Task: estimate the DFT-r2SCAN result for Cs$_{2}$Rb$_{2}$Al$_{5}$F$_{19}$ (space group P4/mmm).
Answer: V/N 14 A^3/atom

Q: What does DFT-r2SCAN give for NaIrAsO6 (space group P312)?
A: The V/N is 12 A^3/atom.

Experimentally, TiNi (P21/m) has a volume of 13.70 Å³/atom (diffraction).
Q: What does DFT-PBEsol give for TiNi (space group P4/mmm)?
A: The V/N is 13 A^3/atom.

In the lab, MoSi2 (I4/mmm) shows a volume of 13.42 Å³/atom (diffraction).
Task: estimate the DFT-r2SCAN result for α-MoSi2 (space group I4/mmm).
Answer: V/N 13 A^3/atom

When ScN (Fm-3m) is measured, the volume is 10.94 Å³/atom (diffraction).
Q: What does DFT-r2SCAN give for rock-salt scandium mononitride (space group Fm$\bar{3}$m)?
A: The V/N is 11 A^3/atom.

As measured, unstrained NiAs (P63/mmc) has a volume of 14.07 Å³/atom (diffraction).
Q: What does DFT-PBEsol give for nickeline (nickel arsenide) (space group P6$_{3}$/mmc) (-0.75% [0001] uniaxial strain)?
A: The V/N is 14 A^3/atom.

Experimentally, CsH (Fm-3m) has a volume of 32.40 Å³/atom (diffraction).
Q: What does DFT-PBE give for rock-salt cesium hydride (space group Fm$\bar{3}$m)?
A: The V/N is 33 A^3/atom.

Q: What does DFT-r2SCAN give for Li$_{4}$HgP$_{2}$ (space group R3m)?
A: The V/N is 16 A^3/atom.

Experimentally, GaAs (F-43m) has a volume of 22.59 Å³/atom (diffraction).
Q: What does PET-MAD-S 1.6+D3(BJ) (machine-learned potential) give for zinc-blende gallium(III) arsenide?
A: The V/N is 22 A^3/atom.

In the lab, BaS (Fm-3m) shows a volume of 32.58 Å³/atom (diffraction).
Task: estimate the DFT-r2SCAN result for rock-salt BaS (space group Fm-3m).
Answer: V/N 33 A^3/atom

Q: What does DFT-r2SCAN give for Ba4Pa2O9 (space group C2) (no spin)?
A: The V/N is 18 A^3/atom.

Q: What does r2SCAN+rVV10 give for PbVO3Br (space group Pca21)?
A: The V/N is 16 A^3/atom.

Task: estimate the r2SCAN+rVV10 result for Cs$_{2}$OsONI$_{5}$ (space group I4mm).
Answer: V/N 36 A^3/atom

Q: What does DFT-PBE give for Pt$_{5}$CdAs (space group P4/mmm)?
A: The V/N is 17 A^3/atom.

Q: What does DFT-PBEsol give for ordered Ge$_{0.25}$Si$_{0.75}$ (space group P3m1) (-1% equibiaxial strain in (0001))?
A: The V/N is 20 A^3/atom.

In experiments on TiN (Fm-3m) at ambient pressure, the volume is 9.49 Å³/atom (diffraction).
Q: What does PET-MAD-S 1.6 (machine-learned potential) give for rock-salt titanium mononitride (space group Fm$\bar{3}$m) (external pressure of 6 GPa)?
A: The V/N is 9 A^3/atom.

Q: What does DFT-r2SCAN give for Na$_{2}$WReO$_{6}$ (space group Fm$\bar{3}$m)?
A: The V/N is 12 A^3/atom.

Q: What does r2SCAN+rVV10 give for Tl$_{3}$Te$_{4}$Br (space group P4/mmm)?
A: The V/N is 35 A^3/atom.

Experimentally, V3Si (Pm-3n) at ambient pressure has a volume of 13.30 Å³/atom (diffraction).
Task: estimate the DFT-PBE result for cubic trivanadium silicide (external pressure of 12 GPa).
Answer: V/N 12 A^3/atom

Task: estimate the DFT-r2SCAN result for CsMo$_{3}$Se$_{3}$ (space group P6$_{3}$/m).
Answer: V/N 26 A^3/atom

Q: What does r2SCAN+rVV10 give for RbPS$_{2}$F$_{2}$ (space group C2/c)?
A: The V/N is 23 A^3/atom.

Q: What does DFT-PBE give for ordered Hf$_{0.25}$Zr$_{0.5}$Ti$_{0.25}$O$_{2}$ (space group P$\bar{4}$2m)?
A: The V/N is 11 A^3/atom.

In the lab, PtBi (P63/mmc) shows a volume of 22.13 Å³/atom (diffraction).
Q: What does DFT-PBEsol give for NiAs-type platinum monobismuthide?
A: The V/N is 23 A^3/atom.

Task: estimate the DFT-r2SCAN result for HfTi$_{2}$C$_{3}$ (space group P$\bar{3}$m1).
Answer: V/N 11 A^3/atom